{"formula": "Gd2Pd2Pb (P4/mbm, 10 atoms per cell, diffraction)", "source": "experimental", "unit cell volume [Å³]": 225}
{"formula": "CePdMg (P-62m, 9 atoms per cell)", "source": "experimental", "unit cell volume [Å³]": 208}
{"formula": "C6H2NS (P-1, Z = 4, 150 K, diffraction)", "source": "experimental", "unit cell volume [Å³]": 499}
{"formula": "NdFe3(BO3)4 (trigonal huntite-type, R32, hexagonal axes, Z = 3, hexagonal setting, neutron diffraction)", "source": "experimental", "unit cell volume [Å³]": 606}
{"formula": "BaO (Fm-3m, 8 atoms per cell)", "source": "experimental", "unit cell volume [Å³]": 168}
{"formula": "K2Sr(SO4)2 (kalistrontite, R-3m, hexagonal axes, Z = 3)", "source": "experimental", "unit cell volume [Å³]": 539}
{"formula": "GdPdP (Ni2In type, P63/mmc, 6 atoms per cell)", "source": "experimental", "unit cell volume [Å³]": 114}
{"formula": "UMo2O8 (Pbca, 88 atoms per cell, diffraction)", "source": "experimental", "unit cell volume [Å³]": 1390}
{"formula": "Cu2OSeO3 (cubic P2_13, P213, Z = 8, powder, diffraction)", "source": "experimental", "unit cell volume [Å³]": 711}
{"formula": "TaN (P-62m, Z = 3, diffraction)", "source": "experimental", "unit cell volume [Å³]": 68}
{"formula": "CoH4Cl2O2 (C2/m, 18 atoms per cell, 5 K, diffraction)", "source": "experimental", "unit cell volume [Å³]": 216}
{"formula": "CaRh2 (MgCu2 type, Fd-3m, 24 atoms per cell)", "source": "experimental", "unit cell volume [Å³]": 424}
{"formula": "UO2 (fluorite, Fm-3m, Z = 4, X-ray diffraction)", "source": "experimental", "unit cell volume [Å³]": 165}
{"formula": "CsUCrO6 (P21/c, Z = 4, 293 K, diffraction)", "source": "experimental", "unit cell volume [Å³]": 614}
{"formula": "AgBiS2 (P-3m1, Z = 3, diffraction)", "source": "experimental", "unit cell volume [Å³]": 273}
{"formula": "CsUCuSe3 (Cmcm, Z = 4, 153 K, diffraction)", "source": "experimental", "unit cell volume [Å³]": 701}